First-principles data

r2SCAN meta-GGA gives K3Nb2V3O14 (P31m) a net magnetization of 0.00 μ_B/atom. HSEsol gives NaNbS2 (P6_3/mmc) a volume per atom of 17.3 Å³ per atom. Experimentally, it has a volume of 17.81 Å³/atom (diffraction). r²SCAN+rVV10 predicts that NaInGeTe4 (I-4) has a calculated density of 4.91 g/cc and a cohesion energy of 2.97 eV/atom. r2SCAN meta-GGA predicts that KNa2B3O6 (C2/c) has a ΔE vs. competing phases of 17 meV per atom. r²SCAN+rVV10 gives Na2SnF6 (Fddd) a calculated density of 3.36 g/cc, a ΔE vs. competing phases of 43 meV per atom and a cohesion energy of 4.16 eV/atom. When Na2SnF6 (tetragonal) is measured, the density is 3.64 g/cm³. r2SCAN meta-GGA predicts that CrVTe2I (Pnma) has a calculated density of 5.74 g/cc and a cohesion energy of 3.36 eV/atom. PET-OMAD-S+D3(BJ) (machine-learned potential) predicts that a two-dimensional (2D) nanosheet of Bi2In2As3Br3 (Cm) (thickness 1 layer) has an energy of cleavage of 0.56 J m-2. r2SCAN meta-GGA gives LiBi(CO3)2 (R-3) a net magnetization of 0.00 μ_B/atom. GW (G0W0@PBEsol) predicts that antifluorite sodium selenide has a calculated direct band gap of 3.635 eV. r²SCAN+rVV10 gives Rb2OsCl6 (I4/mmm) a calculated density of 4.00 g/cc, a ΔE vs. competing phases of -69 meV per atom and a cohesion energy of 3.53 eV/atom. SevenNet-l3i5 (machine-learned potential) predicts that a Zn substitutional on Li (Zn(Li)) in LiCaP (P31m) (1/9 substitution) has a substitution energy of 0.56 eV. PET-OMat-S (machine-learned potential) gives D022 vanadium trialuminide (I4/mmm) a volume per atom of 14.7 Å³ per atom.